DFT results

formula  symmetry  system  method  result  measured
C15 ZrMo₂  -  -  LDA  reflectance at 589 nm 66.95 %; refractive index at 589 nm 4.228; extinction coefficient at 589 nm 4.883; refractive index at 193 nm 0.914; extinction coefficient at 193 nm 2.761  -
Au₃PO₄  P4̄3m  -  MS0  reflectance at 589 nm 12.70 %; refractive index at 589 nm 1.820; extinction coefficient at 589 nm 0.622; refractive index at 193 nm 2.229; extinction coefficient at 193 nm 0.988  -
Rb₂SnCl₄I₂  I4/mmm  -  LDA  reflectance at 589 nm 13.60 %; refractive index at 589 nm 2.147; extinction coefficient at 589 nm 0.192; refractive index at 193 nm 2.011; extinction coefficient at 193 nm 0.984  -
Ba₂BiPbS₆ (barium bismuth lead sulfide)  P4/mmm  -  r²SCAN  reflectance at 589 nm 20.87 %; refractive index at 589 nm 2.198; refractive index at 193 nm 1.431; extinction coefficient at 193 nm 1.685  -
MgCdTe2  Pmmn  4 + 4 superlattice  r²SCAN  reflectance at 589 nm 34.88 %; refractive index at 589 nm 3.790; extinction coefficient at 589 nm 0.579; refractive index at 193 nm 1.550; extinction coefficient at 193 nm 2.232  -
ScMnNS  P4/mmm  -  mBEEF  reflectance at 589 nm 24.70 %; refractive index at 589 nm 2.824; extinction coefficient at 589 nm 0.615; refractive index at 193 nm 2.018; extinction coefficient at 193 nm 1.777  -
Ga₂SnBi₂ intermetallic  I4/mmm  -  r²SCAN  reflectance at 589 nm 83.43 %; refractive index at 589 nm 2.014; extinction coefficient at 589 nm 6.288; refractive index at 193 nm 0.369; extinction coefficient at 193 nm 2.077  -
InGa3NSb3  P3m1  -  PBEsol  reflectance at 589 nm 42.04 %; refractive index at 589 nm 4.366; extinction coefficient at 589 nm 1.157; refractive index at 193 nm 0.954; extinction coefficient at 193 nm 2.175  -
zinc telluride  P6₃/mmc  at 4 GPa  PBEsol  reflectance at 589 nm 34.45 %; refractive index at 589 nm 3.787; extinction coefficient at 589 nm 0.441; refractive index at 193 nm 1.477; extinction coefficient at 193 nm 2.223  ZnTe (F-43m) at ambient pressure: refractive index 2.719 (at 2000 nm, 293 K, recommended fit to published measurements)
Ti6Al2O  P-3m1  at 6 GPa  PBEsol  reflectance at 589 nm 55.64 %; refractive index at 589 nm 3.246; extinction coefficient at 589 nm 3.352; refractive index at 193 nm 1.453; extinction coefficient at 193 nm 1.938  -
MgAl₂SnO₆ (magnesium aluminum tin oxide)  P3̄m1  -  rev-vdW-DF2  reflectance at 589 nm 9.303 %; refractive index at 589 nm 1.868; extinction coefficient at 589 nm 0.112; refractive index at 193 nm 2.122; extinction coefficient at 193 nm 0.334  -